| Formula | Space group | System | measured | Method | Remark | Result |
|---|---|---|---|---|---|---|
| ordered W0.5Mo0.5Si | P4mm | - | - | rev-vdW-DF2 | - | DOS within ~0.4 eV of EF 0.332 states/eV per atom |
| Ra3In4O9 | R-3m | - | - | r2SCAN | - | shortest In–O distance 2.13 angstrom; shortest Ra–O distance 2.78 angstrom |
| La5RhAg4 | P4/mmm | - | - | r2SCAN | - | mass per unit volume 7.65 g/cm3 |
| Y8Si3PTe3 | R-3m | - | - | r²SCAN+rVV10 | - | ε2^inter(0.5 eV) 18; ε2^inter(0.75 eV) 10; ε2^inter(1 eV) 7.7; ε2^inter(1.25 eV) 10; ε2^inter(1.5 eV) 12; ε2^inter(2 eV) 12 |
| Sc3Te2Se2 | C2/m | - | - | r²SCAN+rVV10 | - | shortest Sc–Se distance 2.65 angstrom; shortest Sc–Te distance 2.92 angstrom |
| YScMg | I4mm | - | - | r2SCAN | - | incompressibility 46 GPa |
| WFeP8 | P-31c | - | - | r2SCAN | - | ε2^inter(3 eV) 20; ε2^inter(5 eV) 23 |
| fluorite CaF2 | - | Na_Ca-Y_Ca pair | - | HSE06 | the host may rearrange around Na_Ca–Y_Ca(-2) | metastable trap level Et − Ev (1-/2-) 9.10 eV; metastable trap depth Ec − Et (1-/2-) 0.35 eV |
| zinc-blende MgSe | F-43m | As on Se's site | - | r²SCAN+rVV10 with HSE06 band edges | - | ZPL (e⁻ capture at q = 0) 1.97 eV; reorganization energy for electron capture by the q = 0 defect 0.57 eV; mean phonon energy ħω for electron capture at q = 0 33 meV; Huang–Rhys factor (lower bound) for electron capture in the 0 charge state 17.1; classical activation energy for non-radiative electron capture by a centre of charge 0 0.86 eV; vertical emission energy for radiative electron capture by the 0 state 1.40 eV |
| Cu2GeSe3 | Cm | - | Cu2GeSe3 (Cc): volume = 21.48 Å³/atom (293 K, diffraction) | vdW-DF3-opt2 | - | V/N 21.9 A^3/atom |
| hexagonal antiperovskite Ba3BiN | - | - | - | r2SCAN | - | V/N 34.4 A^3/atom |
| Sr3Mg2As2Te2 | R-3m | - | - | r²SCAN+rVV10 | - | mass per unit volume 4.41 g/cm3; energy relative to the most stable decomposition products 19 meV/atom; E_coh 3.82 eV/atom |
| LaRhIn5 | P4/mmm | (100) surface, ending in 3 In over LaRhIn2 | - | r2SCAN | - | WF 4.33 eV |
| Ca4FeMnNiC5 | Cm | - | - | PBEsol | - | ΔHf -0.05 eV/atom |
| KBr(100) on top of TmN(100), fit 2 | - | - | - | r²SCAN+rVV10 | - | separation work 0.321 J m-2; smallest cross-interface atomic separation 3.37 angstrom; interface dipole barrier -0.505 eV |
| Zr3Fe2CoSn3 | P-62m | - | - | r2SCAN | - | V/N 17.9 A^3/atom |
| InPS4 | I-4 | (1 0 0) facet, S-terminated, with S and InP beneath, from the bulk band edges | - | HSE06 | - | surface ionization potential (IP) 7.13 eV |
| BaCo2Sn8 | Cccm | - | - | r2SCAN | - | shortest Co–Sn distance 2.55 angstrom; nearest-neighbour Sn–Sn distance 2.91 angstrom; shortest Ba–Sn distance 3.55 angstrom |
| Cs2Sn(NH2)6 | P-3 | - | - | r²SCAN+rVV10 and r²SCAN | - | Fröhlich coupling constant α for electrons 2.11; electron polaron binding energy Ep 78 meV; e⁻ polaron eff. mass 0.56 m0; hole Fröhlich coupling constant 5.99; average longitudinal optical (LO) phonon energy 36 meV |
| LiSrLa3FeO8 | Amm2 | - | - | r²SCAN+U | - | E_hull 0.0 meV/atom; mass per unit volume 6.29 g/cm3 |
| GaN | - | Fe_Ga-Ga_i pair | - | HSE06 | Fe_Ga–Ga_i(+3) has rearranged away from the named sites | E_bind (energy released on pairing) for EF at the VBM 1.38 eV |
| TiSOCl6 | P-1 | - | - | r²SCAN+D3(BJ) | doubtful | electron effective mass m* 3.12 m0 |
| Li3GdSb2 | P-3m1 | - | - | HSE06 | - | net magnetization 1.17 Bohr magnetons per atom |
| Ni5Cu4 | I4/mmm | - | - | r2SCAN | - | unscreened Drude ħω_p 5.81 eV; lowest bare plasma energy over all polarisations 5.74 eV; −Re(ε)/Im(ε) at a wavelength of 633 nm 0.67; percentage of solar radiation absorbed by an opaque slab 30 %; luminous transmittance of a 10 nm thick film 27 %; energy width ΔE of the hyperbolic window 0.00 eV |